{"formula": "BaAgSi", "sg": "P63/mmc", "case": "(11-20) surface, 8.7 Å film", "xc": "MS0", "E_vac − EF [eV]": 3.06}
{"formula": "ZnCaOSe", "sg": "Pca2_1", "xc": "DFT-r2SCAN", "formation energy relative to the convex hull [meV per atom]": 116, "crystal binding energy relative to isolated atoms [eV atom⁻¹]": 4.15, "crystal density [g/cc]": 4.20}
{"formula": "NiMg2Ba", "sg": "Cmcm", "xc": "DFT-r2SCAN", "ρλ along the worst axis [×10⁻¹⁶ Ω m²]": 26.2}
{"formula": "Heusler AlTiCo2", "sg": "Fm-3m", "measured": "ordered moment 0.35 μB (for Co)", "xc": "B3LYP", "spin contribution to the Co magnetic moment [μB]": 1.42}
{"formula": "MoO5As", "sg": "P4/n", "xc": "r2SCAN+U+rVV10", "formation energy relative to the convex hull [meV per atom]": 0.0, "crystal density [g/cc]": 5.02}
{"formula": "Al4Au4Ba3", "sg": "Cmcm", "xc": "DFT-r2SCAN", "volume [Å³ per atom]": 25.5}
{"formula": "Ir2YLaP2O2", "sg": "P4mm", "xc": "DFT-HSE06", "theoretical E_gap with SO coupling [eV]": 0.00}
{"formula": "nickel-hafnium-zirconium metallic glass (55 at.% Ni, 25 at.% Hf and 20 at.% Zr)", "xc": "DFT-r2SCAN", "remark": "a learned potential made the glass", "mass per unit volume [g/cc]": 10.144, "formation energy [eV atom⁻¹]": -0.353}
{"formula": "SnCa2Sr4GeS8", "sg": "C2/m", "xc": "PET-OMat-S (machine-learned potential)", "frequency of the lowest Γ-point optical mode (negative values denote imaginary frequencies) [1/cm]": -71.74}
{"formula": "Sn4GaAu5", "sg": "P1", "case": "point defect As_Sn (site 2 of 4), 1 out of 12", "xc": "DFT-PBEsol", "density of states within about 0.4 eV of the Fermi energy [states/eV per atom]": 0.387}
{"formula": "Ni3Ta", "sg": "Pmmn", "xc": "DFT-r2SCAN", "real part of the relative permittivity at 633 nm": 11, "Im(ε) at 633 nm": 27}
{"formula": "Ba2RhSbN", "sg": "P4/mmm", "xc": "r2SCAN+rVV10", "colour parameter L*": 72, "CIE a*": -2, "CIELAB b*": 8, "CIELAB chroma C*": 9}
{"formula": "PuPa3N7", "sg": "Cmcm", "xc": "DFT-r2SCAN", "effective electron mass in the c direction [mₑ]": 1.4, "b-axis electron effective mass [mₑ]": 2.6, "electron effective mass along a [mₑ]": 5.1}
{"formula": "Ta2V0.25Co0.75O6", "sg": "P4_2/mnm", "case": "randomly substituted solid solution", "xc": "r2SCAN+U", "ΔE_mix [meV per atom]": 0.1, "alloy interaction parameter [eV per shared site]": 0.003, "total spin moment per atom [μB/atom]": 0.00, "crystal density [g/cc]": 8.25, "departure of the cell volume from Vegard's law (positive if larger) [%]": 0.0}
{"formula": "aluminum trifluoride", "sg": "P4/nmm", "case": "point defect H_i", "xc": "r2SCAN with HSE06 band edges", "(+/-) transition level above the valence band [eV]": 6.81, "(+/-) transition level below the conduction band [eV]": 3.22}
{"formula": "CuScOSe", "sg": "P4/nmm", "xc": "DFT-r2SCAN", "4p-projected electron count per Se site in the occupied bands": 4.9, "mean energy of the filled selenium 4p states measured from the valence band edge [eV]": -3.62}
{"formula": "Cu2Ni3Co", "sg": "P-3m1", "xc": "DFT-r2SCAN", "Co 3d projected DOS at the Fermi level (states/eV per Co atom)": 1.37, "Ni 3d projected DOS at the Fermi level (states/eV per Ni atom)": 1.12, "Cu 3d projected DOS at the Fermi level (states/eV per Cu atom)": 0.16}
{"formula": "EuNaPS4", "sg": "P2_1/m", "xc": "DFT-r2SCAN", "Js [T]": 0.48}
{"formula": "AgAu2Al2", "sg": "P-1", "xc": "DFT-r2SCAN", "volume [Å³ per atom]": 16.9}
{"formula": "Zr2CrAu", "sg": "Fm-3m", "xc": "PBEsol+DMFT", "maximum PM-phase persistent d-shell moment [μB]": 1.077, "instantaneous d-shell moment (maximum over sites) [μB]": 2.267, "quasiparticle mass enhancement 1/Z": 1.517}
{"formula": "BiTeI", "sg": "R-3m", "case": "temperature: 600, bands: hse06, carriers: electrons, doping: 19", "xc": "AMSET without the carriers' screening of phonons (r2SCAN's bands fitted to HSE06's, with spin-orbit coupling)", "Seebeck coefficient calculated with AMSET at 600 K and an electron concentration of 10¹⁹ cm⁻³ [uV/K]": -289, "AMSET-calculated power factor (PF) at 600 K, maximised over electron concentration [μW/(cm K²)]": 5.4, "AMSET-calculated best-axis power factor (PF) at 600 K, maximized over electron concentration [μW/(cm K²)]": 8.1, "n-type power factor anisotropy at 600 K (AMSET, best-axis peak over worst-axis value at the same doping)": 941.9, "maximum n-type thermoelectric figure of merit at 600 K for an assumed κL": 0.26}
{"formula": "IrTiSrO6", "sg": "P312", "xc": "DFT-r2SCAN", "max. atomic-sphere spin moment ms [μB]": 1.14}
{"formula": "C20H22F4O6S2", "sg": "C2", "xc": "r2SCAN+rVV10", "rate of change of the band gap with pressure [meV/GPa]": -71.7, "theoretical bandgap volume deformation potential αV [eV]": 0.95, "theoretical hydrostatic deformation potential of the lowest direct gap (dE/d ln V) [eV]": 0.79, "bulk modulus of elasticity [GPa]": 13.3}
{"formula": "Bi2SeO10Te2", "sg": "C2/c", "xc": "r2SCAN shifted to the HSE06 gap", "n∞": 2.05, "ε∞": 4.20, "refractive index n (λ = 589 nm)": 2.10, "birefringence Δn at long wavelengths": 0.110, "birefringence (λ = 589 nm)": 0.122, "Abbe's number": 28}
{"formula": "Bi6Cd4O13", "sg": "Amm2", "xc": "DFT-PBEsol", "volume [Å³ per atom]": 15.6}
{"formula": "NiLaGe3", "sg": "I4mm", "xc": "DFT-r2SCAN", "heat of formation [eV atom⁻¹]": -0.64}
{"formula": "ZnAu2Sc2Mg3", "sg": "P-4m2", "xc": "SevenNet-l3i5 (machine-learned potential)", "B0 [GPa]": 75}
{"formula": "LaAg(CO3)2", "sg": "C2/c", "case": "holes", "xc": "HSE06 + SOC", "remark": "The holes are so heavy that they may hop rather than move in bands, which the calculation assumes", "Seebeck coefficient S at T = 300 K and doping concentration 1e+18 cm⁻³ [uV/K]": 810, "Seebeck coefficient S at T = 300 K and doping concentration 1e+19 cm⁻³ [uV/K]": 612, "Seebeck coefficient S at T = 300 K and doping concentration 1e+20 cm⁻³ [uV/K]": 413, "Seebeck coefficient S at T = 300 K and doping concentration 1e+21 cm⁻³ [uV/K]": 213}
{"formula": "Na2CuSi4O10", "sg": "P-1", "measured": "density 2.9 g/cm³ (litidionite type, triclinic, single crystal)", "xc": "DFT-r2SCAN", "formation energy relative to the convex hull [meV per atom]": 7, "crystal binding energy relative to isolated atoms [eV atom⁻¹]": 5.72, "crystal density [g/cc]": 2.97}
{"formula": "CaBa3Se4", "sg": "P4/mmm", "xc": "PET-OMat-S (machine-learned potential)", "frequency of the lowest Γ-point optical mode (negative values denote imaginary frequencies) [1/cm]": 25.67}
{"formula": "DyPbCsI6", "sg": "P312", "xc": "r2SCAN+rVV10", "principal component of the electric field gradient at the iodine site [×10²¹ V/m²]": -15.9, "I quadrupolar asymmetry parameter ηQ": 0.49, "magnitude of the I quadrupole coupling constant [MHz]": 265, "highest I NQR frequency [MHz]": 76.1}
{"formula": "Mg14MnAl", "sg": "Amm2", "xc": "DFT-r2SCAN", "net magnetization [μB/atom]": 0.25}